{"formula": "Rb3NaPd2H4", "sg": "No. 11", "xc": "DD-r2SCANH with spin-orbit coupling", "computed band gap [eV]": 1.61}
{"formula": "ordered Sn0.5Ge0.5Te", "sg": "No. 160", "xc": "r2SCAN+rVV10", "computed band gap [eV]": 0.43}
{"formula": "TaNbAsP", "sg": "No. 8", "case": "-1.5% biaxial strain in the (010) plane", "xc": "DFT (LDA)", "computed band gap [eV]": 0.00}
{"formula": "WRu2In", "sg": "No. 225", "case": "on the lattice of WRu2Al", "xc": "WC", "computed band gap [eV]": 0.00}
{"formula": "HfI2Cl2", "sg": "No. 13", "xc": "HSE06+D3", "computed band gap [eV]": 3.30}
{"formula": "InAl2N3", "sg": "No. 9", "case": "-2.25% biaxial strain in the (001) plane, other dimensions held", "xc": "TASK", "computed band gap [eV]": 3.44}
{"formula": "K4CdP2", "sg": "No. 166", "case": "-1.6% uniaxial strain along [11-20]", "xc": "HSE06@PBE", "computed band gap [eV]": 1.45}
{"formula": "InGaN2", "sg": "P3m1", "xc": "PBE0", "computed band gap [eV]": 2.11, "measured": "In0.5Ga0.5N (alloy, wurtzite, P63mc): band gap 1.75 eV (film, 295 K, optical absorption)"}
{"formula": "InAlP2", "sg": "P3m1", "case": "-4.5% biaxial strain in the (0001) plane, other dimensions held", "xc": "GW (G0W0 from PBE)", "computed band gap [eV]": 1.80, "measured": "Al0.5In0.5P (alloy, F-43m): smallest direct gap 2.61 eV (film, 6e+17 carriers per cm³, p-type cladding layer in laser structure, photoreflectance)"}
{"formula": "(C2H3N)2(Br2)", "sg": "No. 12", "xc": "r2SCAN+D4", "computed band gap [eV]": 2.96}
{"formula": "TlNbO4", "sg": "No. 13", "xc": "DFT (r2SCAN)", "computed band gap [eV]": 2.62}
{"formula": "cesium tetrabromocuprate", "sg": "No. 62", "xc": "r2SCAN+rVV10", "computed band gap [eV]": 0.46}
{"formula": "magnesium oxide", "xc": "PW91", "computed band gap [eV]": 4.28, "measured": "band gap 7.8 eV (direct)"}
{"formula": "akimotoite (MgSiO3)", "sg": "R-3", "case": "at 12 GPa", "xc": "HSE06@PBE", "computed band gap [eV]": 8.71, "measured": "MgSiO3 (enstatite, Pbca) at ambient pressure: band gap 8.8 eV (300 K, normal-incidence specular reflectance)"}
{"formula": "antiperovskite Ni3CdC", "sg": "Pm-3m", "xc": "DFT (PBE)", "computed band gap [eV]": 0.00, "measured": "band gap 0 eV (cubic anti-perovskite, a metal, no gap)"}
{"formula": "aluminum arsenide", "case": "+2% biaxial strain in the (111) plane, other dimensions held", "xc": "B3LYP", "computed band gap [eV]": 2.85, "measured": "unstrained AlAs (zincblende, F-43m): band gap 2.15 eV (298 K)"}
{"formula": "InAlPAs", "sg": "No. 156", "xc": "WC", "computed band gap [eV]": 1.14}
{"formula": "RbO3Cl", "sg": "No. 160", "xc": "GW (G0W0 from PBE)", "computed band gap [eV]": 8.68}
{"formula": "MoHfS4", "case": "two-dimensional crystal, on the lattice of MoReS4", "xc": "DFT (PBE)", "computed band gap [eV]": 0.00}
{"formula": "Li5BiO", "sg": "F-43m", "xc": "r2SCAN+D4", "computed band gap [eV]": 0.52}
{"formula": "ZrOSe", "sg": "No. 166", "xc": "DD-r2SCANH with spin-orbit coupling", "computed band gap [eV]": 2.15}
{"formula": "zinc-blende cadmium selenide", "sg": "No. 216", "case": "-2.4% uniaxial strain along [001], other dimensions held", "xc": "DFT (LDA)", "computed band gap [eV]": 0.57, "measured": "unstrained CdSe (sphalerite, F-43m): band gap 1.7 eV (300 K, direct)"}
{"formula": "Hg2Mo2O7", "sg": "No. 2", "xc": "hybrid DFT (HSE06)", "computed band gap [eV]": 3.03}
{"formula": "Na3Cr2H9", "sg": "No. 164", "xc": "DFT (r2SCAN)", "computed band gap [eV]": 3.36}
{"formula": "La2O2Se", "sg": "I4/mmm", "xc": "DD-r2SCANH with spin-orbit coupling", "computed band gap [eV]": 3.89}
{"formula": "CdAu2O2", "sg": "No. 141", "xc": "hybrid DFT (HSE06)", "computed band gap [eV]": 0.90}
{"formula": "lanthanum oxytelluride", "sg": "No. 139", "xc": "hybrid DFT (HSE06)", "computed band gap [eV]": 2.78}
{"formula": "ordered Ge0.25Si0.75O2", "sg": "No. 71", "case": "at 6 GPa", "xc": "optB88-vdW", "computed band gap [eV]": 4.24}
{"formula": "In2AlP2Sb", "sg": "No. 156", "case": "on the lattice of Ga2AlP2Sb", "xc": "DFT (PBEsol)", "computed band gap [eV]": 0.00}
{"formula": "LiSrN", "sg": "P42/mmc", "xc": "DD-r2SCANH with spin-orbit coupling", "computed band gap [eV]": 1.59}
{"formula": "Na2ZnSnO4", "sg": "No. 10", "xc": "DFT (r2SCAN)", "computed band gap [eV]": 2.26}
{"formula": "double perovskite Cs2AgAsBr6", "xc": "DFT (r2SCAN)", "computed band gap [eV]": 0.98}